First-principles data

Mo8O21 (molybdenum oxide) (Pc) / r²SCAN+U / average volume per atom 14.3 A^3/atom
Ti3MnB4 (titanium manganese boride) (Pmmm) / r2SCAN / average volume per atom 9.7 A^3/atom
intermetallic Ni2Pt2Zn3 (C2/m) / r2SCAN / average volume per atom 13.0 A^3/atom
Ta2NbC2Si (I4mm) / vdW-DF3-opt2 / average volume per atom 14.0 A^3/atom
Mg2ZnAs2 (P3m1) / r2SCAN / average volume per atom 20.0 A^3/atom
AuTaSe (gold tantalum selenide) (Cc) / r²SCAN+rVV10 / average volume per atom 19.9 A^3/atom
B5N4P (I-4) / HSE06 / average volume per atom 6.9 A^3/atom
K2CuP2O7 (P-421m) / r2SCAN / average volume per atom 14.9 A^3/atom; vs experiment: volume = 14.76 Å³/atom (100 K, diffraction)